Simulation summary

According to DD-r2SCANH, V2O5 [C2/m, no. 12] has a calculated E_gap of 3.69 eV. In the lab, V2O5 (Pmmn) shows an optical gap of 2.31 eV (powder, diffuse reflectance). According to r²SCAN, Ni14PtZn [Amm2] has a Ni 3d electron count per atom (filled states) of 8.8, a band center ε_3d − E_F of occupied Ni states of -2.23 eV, a Pt 5d electron count per atom (filled states) of 9.1, a band center ε_5d − E_F of occupied Pt states of -4.22 eV, a Zn 3d electron count per atom (filled states) of 10 and a band center ε_3d − E_F of occupied Zn states of -7.52 eV. According to r²SCAN, In3AlAs4 [Cmmm] has a cell volume per atom of 21.9 Å³ per atom. According to HSE06, the (110) Cu2ZnSnS4 surface [I-42m, no. 121] (top layer ZnSnS2, then Cu2S2, from the bulk band edges) has a surface ionization energy of 5.68 eV. As measured, Cu2ZnSnS4 (I-4) has a surface ionisation energy of 5.28 eV (single crystal, XPS). According to r2SCAN shifted to the HSE06 gap, BaCaZnSn [F-43m, no. 216] has a 589 nm absorption coefficient due to k-conserving transitions of 63 per μm and an ideal solar cell efficiency for a 0.5 μm thick absorber with direct absorption only of 4.0 %. At the r2SCAN+rVV10 level, CdBe2Te3 [Cc, no. 9] shows a G of 29 GPa and a tensile modulus of 73 GPa. At the HSE06 + spin-orbit coupling level, holes in BaSr3Ti4O12 [P4/mmm] shows a Seebeck coefficient (1e+18 cm⁻³ doping, 600 K) of 794 uV/K, a Seebeck coefficient (1e+19 cm⁻³ doping, 600 K) of 596 uV/K, a Seebeck coefficient (1e+20 cm⁻³ doping, 600 K) of 398 uV/K and a Seebeck coefficient (1e+21 cm⁻³ doping, 600 K) of 206 uV/K. According to r2SCAN+U, RhVO4 [Pnc2, no. 30] has a net magnetization of 0.00 μB per atom. According to r2SCAN+rVV10, SiO2(001) (α-cristobalite type) with a Pd(111) overlayer has a film–substrate separation of 1.65 Å. At the HSE06 level, the (110) surface of YPtPdIn [F-43m] (7.1 Å film) (remark: doubtful: it includes the strain energy of another functional's geometry) shows a surface energy of 1.08 J/m². At the r²SCAN level, CaAlSiN3 [P21] shows a calculated energy gap of the non-polar reference of 2.65 eV. According to PBEsol, CuAl2Se3I [Cm] (at 8 GPa) has a cell volume per atom of 21.5 Å³ per atom. At the r2SCAN+rVV10 level, C8H24Cl6N2Re [Fm-3m] shows a zz component of the C electric-field-gradient tensor in its principal axis system of 4.20 ×10²¹ V/m², a η of the EFG at C of 0.00, a zz component of the Cl electric-field-gradient tensor in its principal axis system of 15.1 ×10²¹ V/m², a η of the EFG at Cl of 0.00, an absolute value of eQV_zz/h at the chlorine nucleus of 29.8 MHz and a highest nuclear quadrupole resonance frequency of chlorine of 14.9 MHz. At the r²SCAN level, Ca3AgZn2 [P4/mmm, no. 123] shows a zz component of the Ag electric-field-gradient tensor in its principal axis system of -2.45 ×10²¹ V/m², a η of the EFG at Ag of 0.00, a zz component of the Zn electric-field-gradient tensor in its principal axis system of 0.11 ×10²¹ V/m², a η of the EFG at Zn of 0.00, an absolute value of eQV_zz/h at the zinc nucleus of 0.329 MHz and a highest nuclear quadrupole resonance frequency of zinc of 0.099 MHz. According to r²SCAN, CdMg2S2Se [Cm, no. 8] has a lattice parameter a of 7.132 Å, a unit-cell edge length b of 4.118 Å, a unit cell dimension c of 10.34 Å, a density of 3.417 g/cm^3, a mean NN distance of 2.498 Å and a mean Cd–neighbor distance (4 nearest neighbors) of 2.593 Å. At the r2SCAN+rVV10 level, C18H17Cl2NO5 [P1] shows a G of 5.4 GPa, a tensile modulus of 14.0 GPa, a Poisson's ratio σ of 0.30, a density of 1.53 g/cm^3, a B of 11.5 GPa and an elastic anisotropy (universal index) of 1.0.